Calculated properties

[r²SCAN+rVV10 with HSE06 band edges] fcc gold (111) on rhombohedral Sr3P2O8 (0001) (remark: this method failed a lab check: a barrier's change between two metals on one substrate): electron barrier = 5.78 eV, hole barrier = 1.75 eV
[r²SCAN with HSE06 band edges] β-TaLi3O4, V_O, site 8f at 0.2 0.12 0.37, in the growth that favours it most (remark: further charges may be stable): formation energy with Fermi level at valence band top (charge +2) = -6.21 eV, formation energy with Fermi level at valence band top (charge +1) = -2.37 eV, formation energy with Fermi level at valence band top (charge 0) = 2.32 eV, formation energy with Fermi level at valence band top (charge -1) = 7.67 eV, formation energy with Fermi level at valence band top (charge -2) = 13.27 eV
[DFT-HSE06] Zr5Rh4Cu in P4/mmm, (110) surface, 4.6 Å film: work function = 3.78 eV
[DFT-r2SCAN] cubic perovskite RuBaO3 in Pm-3m: magnetisation = 0.39 T, spin polarisation at Fermi level = -59 % [measured: saturation moment per atom = 0.16 μB (3C cubic perovskite)]